Calculated properties

According to self-consistent phonons (a learned potential corrected by r²SCAN, on DFT's structure as the potential relaxed it when warm), cubic antiperovskite Ca₃NSb (temperature: 300) has a static frequency of the softest supercell mode at 300 K from SCPH with an r2SCAN-corrected MLIP of 58 cm-1, a static frequency of the softest cell-doubling mode at 300 K (SCPH, r2SCAN-corrected potential) of 74 cm-1, a lowest static optical phonon frequency at Γ (SCPH, r²SCAN-corrected potential, 300 K) of 114 cm-1, a lowest optical ω_static(Γ), if polar (SCPH, 300 K, r2SCAN-corrected MLP) of 114 cm-1, a degree of anharmonicity at 300 K (SCPH, machine-learned potential corrected to r2SCAN) of 0.19 and a V(300 K) from SCPH with an ML potential corrected to r²SCAN of 23.09 Å3/atom. Experimentally, it has a volume of 22.87 Å³/atom (diffraction).